DFT results

Ag1 K1 Se1 in Cmcm by r2SCAN+SOC → atomic volume 29 Å^3/atom [experiment: Ag1 K1 Se1 (P4/nmm): volume 25.84 Å³/atom (diffraction)]
Mg2MnN2 in C2/m, at 600 K by r²SCAN → cubic force at classical thermal amplitudes (% of harmonic) 22, four-phonon share of heat-carrying phonon scattering in per cent 14, percentage of κ_lat carried by phonon coherences 7
Li3 N4 Nb1 Sr2 in Pnnm by r²SCAN → elastic stiffness constant C11 180 GPa, elastic stiffness constant C12 52.3 GPa, elastic stiffness constant C13 67.0 GPa, elastic stiffness constant C22 169 GPa, elastic stiffness constant C23 45.4 GPa, elastic stiffness constant C33 151 GPa
ordered MoSi0.5Ge1.5 in Amm2 by r2SCAN-L → atomic volume 15 Å^3/atom
AuZn3Ga in P21 by r²SCAN → absorptive part of the interband relative permittivity at 0.5 eV 99, absorptive part of the interband relative permittivity at 0.75 eV 84, absorptive part of the interband relative permittivity at 1 eV 63, absorptive part of the interband relative permittivity at 1.25 eV 49, absorptive part of the interband relative permittivity at 1.5 eV 39, absorptive part of the interband relative permittivity at 2 eV 31
Ir7CuGe8 in Pm by r²SCAN → formation energy -0.3 eV atom⁻¹
Al9 Ir2 in P21/c by r²SCAN → mean phonon frequency ⟨ω⟩ for Ir atoms 139 cm-1, mean phonon frequency ⟨ω⟩ for Al atoms 253 cm-1
Cs3Cu2NpBr9 in P-3m1 by r2SCAN+U+rVV10 → net magnetization 0.2 μB/atom
Mg2 O3 Zn1 in P-3m1 by r2SCAN+U, scaled to measurement → r²SCAN+U emission energy Eem of Mn²⁺ 1.74 eV
Cu2GaCl6 in P-1 by r2SCAN+rVV10 → atomic volume 24 Å^3/atom
C2 La2 N4 O1 in C2/c, conduction electrons by HSE06 + SOC → thermopower at 600 K for a doping level of 1e+18 cm⁻³ -683 μV K⁻¹, thermopower at 600 K for a doping level of 1e+19 cm⁻³ -485 μV K⁻¹, thermopower at 600 K for a doping level of 1e+20 cm⁻³ -291 μV K⁻¹, thermopower at 600 K for a doping level of 1e+21 cm⁻³ -119 μV K⁻¹
Sn1 Ta1 V2 in P4/mmm by r²SCAN → N_5d(EF) of Ta in states/(eV·Ta atom) 0.47, N_3d(EF) of V in states/(eV·V atom) 1.09, N_5s(EF) of Sn in states/(eV·Sn atom) 0.008, N_5p(EF) of Sn in states/(eV·Sn atom) 0.082
ordered CuIn0.75Ga1.25 in P4/mbm by PBEsol → crystallographic density Dx 7.80 g cm⁻³, decomposition energy (negative if stable) 150 meV per atom, density of states at the Fermi energy 0.38 per eV per atom
S1 Se2 Y4 Zn1 in P2/m by r²SCAN → absorptive part of the interband relative permittivity at 0.5 eV 43, absorptive part of the interband relative permittivity at 0.75 eV 25, absorptive part of the interband relative permittivity at 1 eV 23, absorptive part of the interband relative permittivity at 1.25 eV 18, absorptive part of the interband relative permittivity at 1.5 eV 15, absorptive part of the interband relative permittivity at 2 eV 8.3
Br6 K1 Mg1 U1 in P-31c by r2SCAN+U → unsigned on-site spin magnetic moment (U, w/ SOC) 2.68 μ_B, total spin moment (SOC included) 2.90 μB per formula unit
Ba2 La1 O6 Ru1 in R-3, -1.5% isotropic strain within the (0001) plane by HISS (remark: not the ground state) → calculated bandgap energy 3.2 eV
non-crystalline Ta0.67Si0.17Ti0.16O2.33 by r2SCAN with HSE06's shift (remark: a learned potential made the glass) → calculated E_Tauc 4.551 eV, index of refraction at 633 nm 2.062
Al1 Ir1 Ni1 Y2 in Imm2 by r²SCAN → average Bader volume of Y 15.7 Å³, average Bader volume of Ni 21.3 Å³, average Bader volume of Ir 31.0 Å³, average Bader volume of Al 13.5 Å³
wurtzite-stannite Cu2HgGeS4 in Pmn21, Ge vacancy, in the growth that favours it most by r2SCAN with HSE06 band edges (remark: further charges may be stable) → midgap formation energy 3.12 eV
Cu2 Si1 in Cmcm by r²SCAN → minimum Cu–Cu interatomic distance 2.49 Å, nearest-neighbour bond length d(Cu–Si) 2.49 Å
Hf2 In1 N1 Zr1 in P4/mmm by r²SCAN → Hf-site Vzz -45.3 ×10²¹ V/m², EFG asymmetry parameter η at the Hf site 0.29, magnitude of the Hf quadrupole coupling constant 3691 MHz, Hf NQR frequency ν_NQR (highest line) 784 MHz, Zr-site Vzz -9.17 ×10²¹ V/m², EFG asymmetry parameter η at the Zr site 0.00
Ba3NiIr2O9 in P63/mmc by r2SCAN+U (remark: may be too low, without LO-TO splitting) → frequency of the highest phonon mode 738 cm-1
Ag (110) on InVO4 (112) by r2SCAN+rVV10 (remark: this method failed a lab check: work of separation) → work per unit area to separate the interface into two free surfaces 1.19 J m-2
As2 Cu2 Ti1 in P-3m1 by r2SCAN+D3(BJ)+SOC → atomic volume 16 Å^3/atom
K2ZnH4 in Pnma, holes by HSE06 + SOC → thermopower at 600 K for a doping level of 1e+18 cm⁻³ 717 μV K⁻¹, thermopower at 600 K for a doping level of 1e+19 cm⁻³ 519 μV K⁻¹, thermopower at 600 K for a doping level of 1e+20 cm⁻³ 322 μV K⁻¹, thermopower at 600 K for a doping level of 1e+21 cm⁻³ 135 μV K⁻¹
NiIr4ZnGa2 in P4/mmm by r²SCAN → intensity reflection coefficient at 450 nm 53 %, intensity reflection coefficient at 550 nm 54 %, intensity reflection coefficient at 633 nm 55 %, intensity reflection coefficient at 650 nm 54 %
YZr2Ni9 in P4/mmm by r²SCAN → N_4d(EF) of Y in states/(eV·Y atom) 0.072, N_4d(EF) of Zr in states/(eV·Zr atom) 0.093, N_3d(EF) of Ni in states/(eV·Ni atom) 0.26
Ag1 La1 O1 S1 in P4/nmm by r²SCAN → formation energy -2.2 eV atom⁻¹
RbPdScCl6 in P312 by r2SCAN+rVV10 → formation energy -1.8 eV atom⁻¹
ordered Ga0.25Al0.75N in Pmn21, Fe replacing Ga by r2SCAN with HSE06 band edges → (2+/+) thermodynamic transition level below the conduction band edge 4.71 eV, (+/0) thermodynamic transition level above the valence band edge 0.76 eV, (+/0) thermodynamic transition level below the conduction band edge 4.20 eV, (0/-) thermodynamic transition level above the valence band edge 3.57 eV, (0/-) thermodynamic transition level below the conduction band edge 1.40 eV
CsBiZnTe3 in Cmcm by r2SCAN+rVV10 → electron DOS effective mass 0.92 m_e, conduction band effective density of states Nc at 300 K 2.2e+19 cm^-3, gap to the next-higher conduction band 1.10 eV, hole effective mass 0.52 m_e, density-of-states mass md* for holes 0.80 m_e, effective density of states in the valence band at 300 K 1.8e+19 cm^-3
Al5 Bi1 La12 Mg3 Se27 in P3, missing Se atom by the study of a defect (r2SCAN, against HSE06's band edges) → E_f(defect) at EF = (EV + EC)/2 for the most favorable chemical potentials 1.82 eV